DFT results

formula & space group & system & theory & remark & result & measured \\
\hline
AgCuIn2Te4 (silver copper indium telluride) & I-42m & conduction electrons & r²SCAN + SOC & The undoped crystal's own electrons and holes change the coefficient by 10 μV/K or more up to 10¹⁹ per cm³ at 600 K and up to 10¹⁹ at 900 K, and the second set's often at heavier doping and lower temperature too. Those values hang on the gap, and on giving electrons and holes the same relaxation time. r2SCAN usually makes a gap too narrow. HSE06 gives these bands a gap of 0.52 eV & (S²σ/τ)_max at T = 300 K 3.6 ×10¹⁰ W/(m K² s); (S²σ/τ)_max at T = 600 K 12 ×10¹⁰ W/(m K² s); (S²σ/τ)_max at T = 900 K 24 ×10¹⁰ W/(m K² s) & - \\
GaAs/Al0.6875Ga0.3125As on GaAs(110) & - & - & HSE06 + SOC & - & conduction band offset Ec(Al0.6875Ga0.3125As) − Ec(GaAs) 0.252 eV; valence band offset Ev(GaAs) − Ev(Al0.6875Ga0.3125As) 0.393 eV; calculated band gap Eg of GaAs 1.304 eV; calculated band gap Eg of Al0.6875Ga0.3125As 1.950 eV & - \\
AlGa3N3Sb & Cm & - & r2SCAN & - & ΔEf -0.3 eV per atom & - \\
ZrPt3Al2 intermetallic & P6_3/mmc & - & r2SCAN & - & bulk modulus B 189 GPa & - \\
KBiS2 (potassium bismuth sulfide) & R-3m & sulfur antisite on the bismuth site (S_Bi) & r²SCAN+rVV10 with HSE06 band edges & further charges may be stable & emission linewidth at 300 K for electron capture by the 0 charge state 0.42 eV & - \\
Zn5In2S8 & I-4m2 & - & PBEsol+D3 & - & calculated VBM–CBM gap 1.5 eV & Zn5In2S8 (P3m1): band gap 2.88 eV (powder, diffuse reflectance) \\
witherite (BaCO3) & - & interstitial lithium atom (Li_i), at the allowed chemical potentials that minimize its formation energy & r²SCAN with HSE06 band edges & further charges may be stable & formation energy (charge +1, Fermi level at VBM) -2.95 eV & - \\
HfVMn & Imma & - & r2SCAN & - & elastic stiffness constant C11 250 GPa; elastic stiffness constant C12 46.1 GPa; elastic stiffness constant C13 44.1 GPa; elastic stiffness constant C22 233 GPa; elastic stiffness constant C23 83.4 GPa; elastic stiffness constant C33 198 GPa & - \\
BaTi(AsO4)2 & C2/m & holes & r²SCAN + SOC & - & (S²σ/τ)_max at T = 300 K 17 ×10¹⁰ W/(m K² s); (S²σ/τ)_max at T = 600 K 30 ×10¹⁰ W/(m K² s); (S²σ/τ)_max at T = 900 K 36 ×10¹⁰ W/(m K² s) & - \\
C6H6N4S2 & P21/c & - & r²SCAN+rVV10 & - & elastic stiffness constant C46 1.9 GPa & - \\
Ni9RuAl2 intermetallic & P4/mmm & - & r2SCAN & - & principal component of the electric field gradient at the ruthenium site 1.25 ×10²¹ V/m²; asymmetry parameter of the electric field gradient at Ru 0.00; Ru quadrupolar coupling constant CQ (absolute value) 13.9 MHz; highest pure quadrupole resonance frequency of ruthenium 4.18 MHz; principal component of the electric field gradient at the aluminum site 0.01 ×10²¹ V/m² & - \\
Ba2SmUS6 (barium samarium uranium sulfide) & P2_1/c & - & r²SCAN+rVV10 & - & S 3p electron count per atom (filled states) 4.8; barycentre of the filled part of the S 3p band referenced to the valence band edge Ev -1.85 eV & - \\
Cs2NaRhH6 (cesium sodium rhodium hydride) & P-3m1 & - & r2SCAN & - & elastic stiffness constant C11 26.0 GPa; elastic stiffness constant C12 9.4 GPa; elastic stiffness constant C13 -2.0 GPa; elastic stiffness constant C33 45.0 GPa; elastic stiffness constant C44 3.2 GPa; elastic stiffness constant C14 0.3 GPa & - \\
SrSnF6 (strontium tin fluoride) & R-3 & - & WC & doubtful: it includes the strain energy of another functional's geometry & ΔEf -3.1 eV per atom & - \\
In2CrWO8 (indium chromium tungsten oxide) & Cmmm & - & r²SCAN+U & - & size of the spin moment per chromium atom with spin-orbit interaction included 1.77 μB & - \\
Y3AlS6 & Cmc21 & - & r2SCAN & - & electron m* (∥ a) 0.35 m_0; b-axis electron effective mass 1.8 m_0; electron effective mass along c 3.1 m_0 & - \\
Fm-3m NbN(100) on Cc Ga2Se3(010) & - & - & r²SCAN+rVV10 & - & shortest interatomic distance across the interface 2.68 Å; dipole-induced potential shift at the interface -1.73 eV & - \\
Al8Te12S3 & C2/c & - & r²SCAN+rVV10 & - & ρ_calc 4.65 g/cc; energy relative to competing phases -2 meV atom⁻¹; E_coh per atom 3.64 eV per atom & - \\
CeIr4B4 (cerium iridium boride) & P4_2/n & - & r2SCAN & - & first-neighbor distance r(B–B) 1.86 Å; distance between the nearest iridium and boron atoms 2.09 Å; distance between the nearest cerium and boron atoms 2.91 Å & - \\
TaCoAl & P-62m & - & PBEsol & - & DOS near EF (about ±0.2 eV) 0.521 states/eV per atom & - \\
Rb2HfO3 (rubidium hafnium oxide) & Cmcm & - & HSE06+D3 & - & volume 19 Å³ per atom & - \\
La2ScPt7P3 (lanthanum scandium platinum phosphide) & I-4m2 & - & r2SCAN & - & elastic stiffness constant C11 251 GPa; elastic stiffness constant C12 109 GPa; elastic stiffness constant C13 134 GPa; elastic stiffness constant C33 251 GPa; elastic stiffness constant C44 73.8 GPa; elastic stiffness constant C66 37.8 GPa & - \\
CoAm2O4 (cobalt americium oxide) & P-1 & - & HSE06 & - & calculated VBM–CBM gap 0.0 eV & - \\
Tl2PdHgI6 (thallium palladium mercury iodide) & C2/m & - & r2SCAN & - & ρ_calc 6.028 g/cc; average nearest-neighbor distance 2.811 Å; lattice constant a 12.61 Å; lattice parameter b 7.926 Å; cell parameter along the c axis 9.033 Å; conventional-cell β 115.7 ° & - \\
α-CuAlCl4 & - & chlorine vacancy (V_Cl), at the allowed chemical potentials that minimize its formation energy & r²SCAN with HSE06 band edges & - & defect formation energy at mid-gap 2.40 eV & - \\
BaSrSn2N4 & I-4 & 1 + 1 superlattice & HSE06 & - & volume 18 Å³ per atom & - \\
Mn3ZnC (manganese zinc carbide) & Pm-3m & - & r²SCAN+DMFT at 600 K with a fixed double counting & - & magnetic-ion PDOS normalized to the total DOS at the poorer DMFT gap edge (0 when the gap is absent or determined by a wide band) 0.00 %; mean long-time local moment on manganese in dynamical mean-field theory 2.24 μB & - \\
MgPd8Te2 & C2/m & - & r2SCAN & - & bulk modulus B 108 GPa & - \\
In2P3N5 & I-4m2 & external pressure of 2 GPa & PBEsol & - & lowest q = 0 optical phonon frequency ν_opt (minus sign if imaginary) -397.7 cm^-1 & - \\
chalcopyrite AgAlS2 & I-42d & magnesium dopant on an aluminum site (Mg_Al) & r²SCAN with HSE06 band edges & - & N_unpaired (q = 0) 1; N_unpaired (q = -1) 0.00 & - \\
LaRu2Al10 & Cmcm & - & r2SCAN & - & imaginary part of the interband dielectric function at 0.5 eV 38; imaginary part of the interband dielectric function at 0.75 eV 34; imaginary part of the interband dielectric function at 1 eV 29; imaginary part of the interband dielectric function at 1.25 eV 26; imaginary part of the interband dielectric function at 1.5 eV 28; imaginary part of the interband dielectric function at 2 eV 36 & - \\
Nb2Ru & P-3m1 & - & vdW-DF-cx+SOC & - & DOS near EF (about ±0.2 eV) 0.501 states/eV per atom & - \\